PBEsol gives GaAl2PAs2 (I-4m2) (+3.6% biaxial strain in the (001) plane, other dimensions held) a computed direct gap E_g,dir of 0.941 eV.

mBJ gives Ge1 O8 Si3 (Cmmm) a computed direct gap E_g,dir of 5.737 eV.

PBEsol+D3(BJ) predicts that Ba1 Ga2 Se4 (Cccm) has a computed direct gap E_g,dir of 1.961 eV.

Experimentally, MgZn2O3 (alloy, P63mc) has a band gap of 3.99 eV (film, optical transmission). HISS+SOC gives MgZn2O3 (Cmc21) a computed direct gap E_g,dir of 4.077 eV.

HSE06 gives C3 Si1 (Pmma) a computed direct gap E_g,dir of 1.836 eV.

In experiments on bulk GeP (C2/m), the band gap is 0.9 eV. HSE12 gives a sheet of GeP (R3m) (1 layer) a computed direct gap E_g,dir of 3.215 eV.

HSE06+D3 predicts that As1 Ca1 Cl1 Mg1 (R-3m) has a computed direct gap E_g,dir of 3.359 eV.

HSE06 gives Cs2TeO2F4 (I4/mmm) a computed direct gap E_g,dir of 5.312 eV.